DFT results

AuLi₅O₄ (space group C2/m) was studied in hybrid DFT (HSE06), where its calculated lowest direct bandgap equals 3.78 eV, its calculated band gap in the presence of spin-orbit coupling equals 3.83 eV and its calculated SOC-corrected minimum direct gap equals 3.83 eV.
F₈HgKPd₂ (space group P1̄) was studied in hybrid DFT (HSE06), where its calculated lowest direct bandgap equals 0.39 eV.
Within hybrid DFT (HSE06), BaSi₂ (space group P4₃32) is found to have a calculated lowest direct bandgap of 0.37 eV. When BaSi2 (Pnma) is measured, the smallest direct gap is 1.39 eV (film, 500 nm, 295 K, direct absorption edge from photocurrent spectrum).
arsenopyrite AsFeS was studied in DFT (r2SCAN), where its calculated lowest direct bandgap equals 1.00 eV. In the lab, it shows a band gap of 0.78 eV.